{"formula": "BaCaGeO4", "sg": "Pnma", "xc": "an estimate of Ce³⁺'s light (PBEsol ΔSCF and a learned potential's force constants, scaled to measurement)", "est. Ce(III) 5d-to-4f transition energy in emission [eV]": 2.83}
{"formula": "paraelectric barium monoaluminate", "xc": "an estimate of Ce³⁺'s light (PBEsol ΔSCF and a learned potential's force constants, scaled to measurement)", "remark": "in a strongly distorted host", "est. Ce(III) 5d-to-4f transition energy in emission [eV]": 3.62}
{"formula": "hexagonal monocalcium aluminate", "xc": "an estimate of Ce³⁺'s light (r²SCAN+U ΔSCF and a learned potential's force constants, scaled to measurement)", "est. Ce(III) 5d-to-4f transition energy in emission [eV]": 3.52}
{"formula": "SrB2O4", "sg": "Pbcn", "xc": "an estimate of Ce³⁺'s light (r²SCAN+U ΔSCF and a learned potential's force constants, scaled to measurement)", "est. Ce(III) 5d-to-4f transition energy in emission [eV]": 3.86}
{"formula": "LiBaGa2AlN4", "sg": "I4/m", "xc": "an estimate of Ce³⁺'s light (PBEsol ΔSCF and a learned potential's force constants, scaled to measurement)", "est. Ce(III) 5d-to-4f transition energy in emission [eV]": 1.98}
{"formula": "Li8Ba3Ca3Si4N12", "sg": "P2", "xc": "an estimate of Ce³⁺'s light (r²SCAN+U ΔSCF and a learned potential's force constants, scaled to measurement)", "est. Ce(III) 5d-to-4f transition energy in emission [eV]": 1.81}